Formula; Symmetry; Case; expt.; Theory; Remark; Result
rock salt SrS; -; -; -; PBE; -; hole mass (harmonic mean over directions) 0.547 m_e
CaC2-type BaO2; -; at p = 10 GPa; -; r2SCAN; -; computed band gap 2.59 eV
Ta2O5 (tantalum oxide); Cmmm; (010) surface plane, 6.5 Å slab; bulk Ta2O5 (phase not stated): band gap = 4.2 eV (300 K); WC; -; computed band gap 1.68 eV
TlMn2CrO6 (thallium manganese chromium oxide); Cm; -; -; r²SCAN+rVV10; -; formation energy -1.99 eV per atom
arsenopyrite FeAsS; -; -; volume = 14.62 Å³/atom (diffraction); LDA; -; volume 13.6 Å³ per atom
LiSn2As2 (lithium tin arsenide); -; thin (11-20)-oriented layer, about 8 Å thick, with zinc in place of the outermost tin; -; HSE03; doubtful: the step to a band edge, which was taken from another method's bands, may not hold here; computed band gap 0.47 eV
low cristobalite (SiO2); -; (100) surface plane, 7.6 Å slab; SiO2 (amorphous): surface ionisation energy = 9.4 eV; PBE; -; surface ionization energy 7.99 eV
breithauptite (NiSb); P63/mmc; at p = 5 GPa; -; PBEsol; -; "density of states within about 0.2 eV of the Fermi level 0.473 states/eV per atom; Drude plasma energy (mean over directions) 6.482 eV; Drude plasma energy (in the basal plane) 6.667 eV; Drude plasma energy (along c) 6.097 eV; resistivity times mean free path, ρλ (mean over directions) 9.821 10⁻¹⁶ Ω m²; resistivity times mean free path, ρλ (in the basal plane) 9.560 10⁻¹⁶ Ω m²"
CuP2; Pa-3; -; CuP2 (phase not stated): density = 4.2 g/cm³ (monoclinic crystals); r2SCAN; -; "density 4.63 g/cm³; energy above competing phases 261 meV/atom; cohesive energy 3.46 eV/atom; states at Fermi level 0.47 per eV per atom"
tetragonal TiPbO3; -; -; density = 7.96 g/cm³; PBE; -; "density 7.14 g/cm³; energy above competing phases -27 meV/atom; cohesive energy 5.83 eV/atom"
Fe3Cr5O12; R3; -; -; r2SCAN; -; "magnetisation 0.12 T; lead of parallel spins over the best other order -164 meV per magnetic atom"
cubic BAs; F-43m; +0.75% biaxial strain in the (001) plane; unstrained BAs (F-43m): volume = 13.63 Å³/atom (diffraction); PBE+D3; -; volume 13.9 Å³ per atom
ScPd2Hg intermetallic; Fm-3m; -; -; r2SCAN; -; volume 17.4 Å³ per atom
In2SeS; R3m; 2D sheet, 1 layer thick; -; MACE-MPA-0+D3(BJ) (machine-learned potential); -; cleavage energy 0.25 J/m²
InAgPCl; P3m1; ε_biax = +4.5% in the (10-10) plane, all other strains zero; -; PET-OMAD-S+D3(BJ) (machine-learned potential); -; lowest optical phonon at the zone centre (negative if imaginary) 20.18 cm⁻¹
RhAsO4(110) surface; I41md; -; -; r²SCAN+rVV10; -; surface energy 1.34 J/m²